formula, symmetry, system, measured, functional, remark, result
700 nm Ga₁₄In₂₂N₃₆ layer (doping level 2.5E17/cm³) containing Ca impurities, -, -, -, "HSE06 with charge correction, band edges from PBE+U corrected to HSE06", -, level above the valence edge 0.4593 eV
tetragonal TiPbO₃, "P4mm, #99", ε_biax = +1% in the (110) plane, -, PBEsol, -, "energy relative to the unstrained cell 1.251 meV/atom; mean in-plane stress, positive in tension 1.895 GPa"
Ga₃In₂Sc₃, "P-6m2, #187", -1% [0001] uniaxial strain, -, CHGNet 0.3.0 (machine-learned potential), -, "energy relative to the unstrained cell 0.394 meV/atom; uniaxial stress, positive in tension -0.582 GPa"
GeSe₂, -, "(110)-oriented film, ~7 Å thick", -, HSE06, doubtful: this k-mesh is coarse for a metal, work function 4.93 eV
KAs₂Te, "Pnma, #62", -, -, HSE06, -, calculated band gap 1.35 eV
LiNa₂Sb, "P6₃/mmc, #194", -, -, PBE, -, volume 26.1 Å³/atom
Tl2MnO4, Fddd, -, -, r2SCAN+rVV10, -, net magnetic moment 0.14 μB/atom
RuInSr₂O₆, "P2₁/c, #14", -, -, r2SCAN, -, density 6.21 g/cm³; energy above competing phases -19 meV/atom; cohesive energy 5.15 eV/atom
VAgO₃, "R3c, #161", -, VAgO3 (orthorhombic): density = 5200 kg/m³, r2SCAN+rVV10, -, density 6.25 g/cm³; energy above competing phases 76 meV/atom; cohesive energy 5.14 eV/atom
alpha-CaF₂, -, +1% [001] uniaxial strain, unstrained CaF2 (Fm-3m): band gap = 12.0 eV (approximate value), PBEsol, -, calculated band gap 7.15 eV
CuNbTi₂, "P4/nmm, #129", -, -, r2SCAN+rVV10, -, volume 15.7 Å³/atom
Cu₂CoTi, "P4mm, #99", -, -, LDA, doubtful, density of states within about 0.2 eV of the Fermi level 0.534 states/eV per atom
(11-20)-oriented CuPt-ordered Ga₂AsSb surface, -, 6.3 Å thick, "bulk GaAs0.5Sb0.5 (alloy, F-43m): band gap = 0.81 eV", PBE, doubtful: the gap is so narrow that the bands may be crossed or inverted, calculated smallest direct gap 0.385 eV
CsSbS₂O₈, "P1, #1", -, -, r2SCAN+rVV10, -, formation energy -1.64 eV/atom
ZrHfS₆, "Pm, #6", "two-dimensional structure, 1-layer", -, PET-OMat-S+D3(BJ) (machine-learned potential), -, cleavage energy 0.38 J/m2
hexagonal HfB₂, -, -, "resistivity = 10.6 μΩ cm (298 K, probably sintered sample)", r2SCAN, -, phonon-limited resistivity at 300 K 5.0 μΩ cm
SnNi₂Zr, "Fm-3m, #225", -, volume = 15.45 Å³/atom (diffraction), SCAN, -, volume 15.2 Å³/atom
NaCl-type MgSe, -, -, -, r2SCAN+D3(BJ), -, volume 20.1 Å³/atom
Al2GeAs2Te, R3m, -, -, r2SCAN, -, calculated band gap 0.66 eV
Cr₂TbSi₂, "I4/mmm, #139", -, -, PBE, 4f moments left out, net magnetic moment 0.00 μB/atom
KYCo2O5, P4/mmm, -, -, r2SCAN+U+rVV10, -, magnetisation 0.00 T; lead of parallel spins over the best other order -371 meV per magnetic atom
VRbF₆, "R-3, #148", spin polarisation off, -, r2SCAN, -, density 3.25 g/cm³; cohesive energy 4.41 eV/atom
TaHfGaO₆, "P312, #149", -, -, r2SCAN+rVV10, -, density 8.80 g/cm³; energy above competing phases 118 meV/atom; cohesive energy 6.91 eV/atom
RuO₂, "P4₂/mnm, #136", ε_biax = +3% in the (001) plane, "unstrained RuO2 (tetragonal, P42/mnm): a = 4.51, c = 3.11 Å, density = 6.97 g/cm³ (relative density)", PBEsol, -, lattice constant a 4.600 Å; lattice constant c 3.016 Å; density 6.925 g/cm³; mean distance to the nearest neighbour 1.969 Å; shortest distance from O to its first shell of neighbours 1.969 Å; longest distance from O to its first shell of neighbours 1.981 Å